Simulation summary

At the DFT-PBE level, Ta2NbCN2 (P3m1) shows a density of states within about 0.2 eV of the Fermi level of 0.424 states/eV per atom. According to HSE06 with spin-orbit coupling, Bi1 Br1 Te1 (P3m1) has a Rashba coefficient of the valence edge in HSE06 of 2.38 eV Å, an overall share of the conduction edge's spins on one axis in HSE06 of 50 %, an excess of the least direct gap over the band gap with spin-orbit coupling in HSE06 of 0.01 eV, an overall share of the valence edge's spins on one axis in HSE06 of 50 % and a valley splitting of the valence edge in HSE06 of 0.000 meV. At the r2SCAN+U level, Cr1 Mg1 O7 P2 (C2) shows a volume of 11.0 Å³/atom. At the DFT-PBEsol level, hexagonal Na3Sb (P63/mmc) shows a lowest optical phonon at the zone centre (negative if imaginary) of 45.09 cm⁻¹. At the DFT-PBEsol level, neutral W_i in Mo1 O6 W1 (Pc) (32-atom supercell, referenced to the pure elements) shows a formation energy of -0.77 eV. At the DFT-r2SCAN level, Bi1 Cs2 F6 Tl1 (Fm-3m) shows a density of 5.62 g/cm³ and a cohesive energy of 3.70 eV/atom. At the r2SCAN+rVV10 level, S3 Sn1 Tl4 (I4cm) shows a magnetic moment of 0.00 μB/atom. At the DFT-HSE06 level, I1 Lu1 O1 (C2/m) shows a computed least direct gap of 4.39 eV. According to PBEsol, for the best-conducting or the mean polarisation, Al1 Ir1 Si1 (F-43m) (wavelength: 633, thickness: 10) (remark: above a zero of ε1 at 2.32 eV that is too damped to count) has an energy of the lowest plasmon for the best-conducting or the mean polarisation of 20.89 eV. According to DFT-r2SCAN, Mg1 Ru1 Si1 (I4mm) has a computed band gap of 0.00 eV. According to DFT-PBEsol, Al1 Ni1 Ru1 (P3m1) (at the lattice parameters of NiCuAl) (remark: without LO-TO splitting) has a highest zone-center phonon of 409 cm-1. At the DFT-r2SCAN level, As1 Be1 Nb4 (P4/mcc) shows a density of 7.91 g/cm³, an energy above competing phases of 87 meV/atom, a cohesive energy of 5.77 eV/atom and a states at Fermi level of 0.49 per eV per atom. According to DFT (LDA), orthorhombic BaCl2 (remark: doubtful) has a hole mass (harmonic mean over directions) of 1.220 m_e. At the r2SCAN+rVV10 level, Sr2CuSbI2 (R3m) shows a volume of 34.7 Å³/atom. According to DFT-PBEsol, magnesite (MgCO3) (R-3c) has an elastic constant C33 of 149.8 GPa, an elastic constant C44 of 56.04 GPa, a Poisson's ratio (Hill average) of 0.253, a longitudinal speed of sound in a polycrystal of 8.204 km/s, a transverse speed of sound in a polycrystal of 4.719 km/s and an elastic Debye temperature of 742.4 K. Measurements on it find a C33 of 153.7 GPa (Brillouin spectroscopy), a C44 of 54.8 GPa (magnesite), a Poisson's ratio of 0.251 (calcite type, 298 K, Hill average from measured single-crystal stiffnesses, ultrasonic pulse), a longitudinal speed of sound of 8.241 km/s (calcite type, 298 K, Hill average from measured single-crystal stiffnesses, ultrasonic pulse), a transverse speed of sound of 4.75 km/s (magnesite) and a Debye temperature of 746.8 K (single crystal, 298 K, from elastic constants, Hill average from single-crystal elastic constants, ultrasonic pulse). At the DFT (LDA) level, VRuN (P4/nmm) shows a computed band gap of 0.00 eV. According to r2SCAN+rVV10, In1 Sb1 Se1 (P3m1) has a density of 5.55 g/cm³, an energy above competing phases of 27 meV/atom and a cohesive energy of 3.12 eV/atom. According to r2SCAN+rVV10, Cs3 Fe1 O3 (C2/m) has a volume of 22.7 Å³/atom. According to PBE force theorem, Cr1 I1 Te2 V1 (Pnma) (transition: Curie) has a Curie-Weiss temperature by the force theorem of 258 K, a magnon bandwidth by the force theorem of 78 meV and a spin-wave stiffness by the force theorem of 174 meV Å². At the DFT-r2SCAN level, Ag2 Si2 Y1 (I4/mmm) shows a volume of 18.4 Å³/atom. At the PBEsol+DMFT at 600 K with a fixed double counting, paramagnetic level, Ru2FeGa (Fm-3m) (double counting: fixed, kelvin: 600) shows a paramagnet's gap by DMFT of 0.0 eV, a paramagnet's largest lasting local moment along one axis by DMFT of 2.6 μB and a largest instantaneous local moment along one axis by DMFT of 2.81 μB. According to DFT (LDA), Te2 Tl1 Y1 (R-3m) (remark: doubtful: the gap is so narrow that the bands may be crossed or inverted) has a computed band gap of 0.08 eV. At the PET-OMAD-S (machine-learned potential) level, HgZnTe2 (P3m1) shows an elastic constant C44 of 14.04 GPa, a Poisson's ratio (Hill average) of 0.338, a longitudinal speed of sound in a polycrystal of 3.044 km/s, a transverse speed of sound in a polycrystal of 1.507 km/s and an elastic Debye temperature of 159.9 K. At the DFT-PBE level, As4 Cr2 La1 Sr1 (P21/m) shows a formation energy of -0.70 eV/atom. At the DFT-r2SCAN level, O6 Re1 Sr2 Zr1 (P21/c) shows a density of 6.93 g/cm³, an energy above competing phases of 34 meV/atom and a cohesive energy of 6.34 eV/atom. According to DFT-r2SCAN, libethenite-type Zn2(PO4)(OH) has a density of 4.04 g/cm³, an energy above competing phases of 7 meV/atom and a cohesive energy of 4.46 eV/atom. In experiments on Zn2(PO4)(OH) (tarbuttite, P-1), the density is 4.12 g/cm³ (single crystal, yellowish natural crystals). At the DFT-r2SCAN level, K1 O1 Tl1 (Cm) shows a formation energy of -1.07 eV/atom. At the Boltzmann equation in PET-MAD, on a structure that the potential relaxed and DFT didn't level, CsKPbSn (C2/c) (temperature: 300) shows a share of the lattice thermal conductivity that is tunnelling between modes at 300 K by the Boltzmann equation in a learned potential of 31 %, a share of the heat-carrying phonons' scattering that is by four-phonon collisions at 300 K by the Boltzmann equation in a learned potential of 17 % and a free path beyond which half of the heat is carried at 300 K by the Boltzmann equation in a learned potential of 6.5 nm. At the DD-r2SCANH with spin-orbit coupling level, Cl2 Hg1 O2 Pb2 (C2/m) shows a computed band gap of 3.68 eV. At the DFT (LDA) level, B2 PtAl shows a density of states within about 0.4 eV of the Fermi level of 0.331 states/eV per atom. According to DFT-r2SCAN, Zn2GaSbN4 (I-4) has a formation energy of -0.15 eV/atom. According to DFT-PBEsol, Co_Cu in Cu3 Ni3 Sn2 (P-6m2) (with 11.1% cobalt) (remark: doubtful) has a net spin moment of the cell of 0.144 μB and a largest spin moment on one atom of 0.113 μB.